Computed values

Within hybrid DFT (HSE06), La6NiTe5 (space group C2/m) is found to have a magnitude of the largest Ni magnetic moment within atomic spheres of 0.39 μ_B.
Within hybrid DFT (HSE06), PdPaBr6 (space group C2/m, monoclinic) is found to have a magnitude of the largest Pd magnetic moment within atomic spheres of 0.66 μ_B.
Mn2VO3(PO4) (space group Cm, monoclinic) was studied in hybrid DFT (HSE06), where its magnitude of the largest Mn magnetic moment within atomic spheres equals 4.16 μ_B and its magnitude of the largest V magnetic moment within atomic spheres equals 0.20 μ_B.
Rb3TlCr2Br9 (space group P-3m1, trigonal) was studied in hybrid DFT (HSE06), where its magnitude of the largest Cr magnetic moment within atomic spheres equals 3.28 μ_B.
Within hybrid DFT (HSE06), Y5Re2O12 (space group C2/m, monoclinic) is found to have a magnitude of the largest Re magnetic moment within atomic spheres of 0.24 μ_B.
Within hybrid DFT (HSE06), Sr3Al2SbO9 (space group P-3m1) is found to have a magnitude of the largest O magnetic moment within atomic spheres of 0.26 μ_B.
NbMoO4 (space group Cmmm) was studied in hybrid DFT (HSE06), where its magnitude of the largest Mo magnetic moment within atomic spheres equals 1.65 μ_B.
CrTiF5 (space group C2/m, monoclinic) was studied in hybrid DFT (HSE06), where its magnitude of the largest Cr magnetic moment within atomic spheres equals 3.10 μ_B and its magnitude of the largest Ti magnetic moment within atomic spheres equals 0.72 μ_B.
Cu2In2O5 (space group P2/c) was studied in hybrid DFT (HSE06), where its magnitude of the largest Cu magnetic moment within atomic spheres equals 0.72 μ_B and its magnitude of the largest O magnetic moment within atomic spheres equals 0.14 μ_B.
Ta2NbTe2Se4 (space group P3m1, trigonal) was studied in hybrid DFT (HSE06), where its magnitude of the largest Nb magnetic moment within atomic spheres equals 0.62 μ_B and its magnitude of the largest Ta magnetic moment within atomic spheres equals 0.51 μ_B.
Within hybrid DFT (HSE06), MgMn3TiO8 (space group Cm) is found to have a magnitude of the largest Mn magnetic moment within atomic spheres of 3.30 μ_B.
Within hybrid DFT (HSE06), Er2CuB4O10 (space group P21/c, monoclinic) (remark: 4f moments left out) is found to have a magnitude of the largest Cu magnetic moment within atomic spheres of 0.75 μ_B.
Within hybrid DFT (HSE06), FeCrF5 (space group P-1) is found to have a magnitude of the largest Fe magnetic moment within atomic spheres of 3.41 μ_B and a magnitude of the largest Cr magnetic moment within atomic spheres of 2.41 μ_B.
Within hybrid DFT (HSE06), RbLiNbBr6 (space group P-31c, trigonal) is found to have a magnitude of the largest Nb magnetic moment within atomic spheres of 0.71 μ_B.
Within hybrid DFT (HSE06), CoW(PO4)2 (space group P21/m, monoclinic) is found to have a magnitude of the largest Co magnetic moment within atomic spheres of 2.59 μ_B and a magnitude of the largest W magnetic moment within atomic spheres of 0.94 μ_B.
Within hybrid DFT (HSE06), Na9Co2O7 (space group Pca21, orthorhombic) is found to have a magnitude of the largest Co magnetic moment within atomic spheres of 2.86 μ_B and a magnitude of the largest O magnetic moment within atomic spheres of 0.21 μ_B.
UMoO5 (space group Pcca) was studied in hybrid DFT (HSE06), where its magnitude of the largest U magnetic moment within atomic spheres equals 0.88 μ_B and its magnitude of the largest Mo magnetic moment within atomic spheres equals 0.38 μ_B.
Fe8O9 (space group P-1, triclinic) was studied in hybrid DFT (HSE06), where its magnitude of the largest Fe magnetic moment within atomic spheres equals 4.00 μ_B and its magnitude of the largest O magnetic moment within atomic spheres equals 0.17 μ_B.
Within hybrid DFT (HSE06), Cs2TaNiS4 (space group Fddd, orthorhombic) is found to have a magnitude of the largest Ni magnetic moment within atomic spheres of 0.90 μ_B.
CuSbO3F (space group P-1, triclinic) was studied in hybrid DFT (HSE06), where its magnitude of the largest Cu magnetic moment within atomic spheres equals 0.75 μ_B.
Within hybrid DFT (HSE06), CsNiPO4·6H2O (space group F-43m) is found to have a magnitude of the largest Ni magnetic moment within atomic spheres of 1.76 μ_B.
Within hybrid DFT (HSE06), Rb2VCl3F (space group Immm, orthorhombic) is found to have a magnitude of the largest V magnetic moment within atomic spheres of 2.25 μ_B.
Measurements on CoV3O8 (alpha, orthorhombic Ibam) find an ordered moment of 3.53 μB (for Co, 5 K, single crystal neutron diffraction). Within hybrid DFT (HSE06), CoV3O8 (space group Iba2, orthorhombic) is found to have a magnitude of the largest Co magnetic moment within atomic spheres of 2.58 μ_B and a magnitude of the largest V magnetic moment within atomic spheres of 0.73 μ_B.
Pb3CuO4 (space group Cmcm) was studied in hybrid DFT (HSE06), where its magnitude of the largest Cu magnetic moment within atomic spheres equals 0.68 μ_B.
Within hybrid DFT (HSE06), NaTl3Mn2Cl9 (space group P-3m1, trigonal) is found to have a magnitude of the largest Mn magnetic moment within atomic spheres of 4.17 μ_B.
Within hybrid DFT (HSE06), AgRhO3 (space group R-3, rhombohedral) is found to have a magnitude of the largest Rh magnetic moment within atomic spheres of 0.56 μ_B, a magnitude of the largest O magnetic moment within atomic spheres of 0.32 μ_B and a magnitude of the largest Ag magnetic moment within atomic spheres of 0.14 μ_B.
Within hybrid DFT (HSE06), Cs3RbCo2Cl8 (space group P-3m1) is found to have a magnitude of the largest Co magnetic moment within atomic spheres of 2.58 μ_B.
K2Tl2CrCl6 (space group C2/m, monoclinic) was studied in hybrid DFT (HSE06), where its magnitude of the largest Cr magnetic moment within atomic spheres equals 3.48 μ_B.
MnTeO4 (space group P21/c, monoclinic) was studied in hybrid DFT (HSE06), where its magnitude of the largest Mn magnetic moment within atomic spheres equals 4.23 μ_B.
Cu3(P2O7)2 (space group P-1) was studied in hybrid DFT (HSE06), where its magnitude of the largest Cu magnetic moment within atomic spheres equals 0.80 μ_B.
CrN6H18I7 (space group C2/m, monoclinic) was studied in hybrid DFT (HSE06), where its magnitude of the largest Cr magnetic moment within atomic spheres equals 2.57 μ_B.
Within hybrid DFT (HSE06), RbAu2F8 (space group P-1) is found to have a magnitude of the largest Au magnetic moment within atomic spheres of 0.20 μ_B and a magnitude of the largest F magnetic moment within atomic spheres of 0.13 μ_B.